According to GW (G₀W₀@r²SCAN), KNaTiO3 (space group C2/c) has a theoretical bandgap energy of 6.43 eV. At the r2SCAN level, Ni3Pd (space group P6_3/mmc) shows a magnetization M of 0.64 μB/atom. In the lab, Ni0.75Pd0.25 (alloy, Fm-3m) shows a saturation moment per atom of 0.59 μB.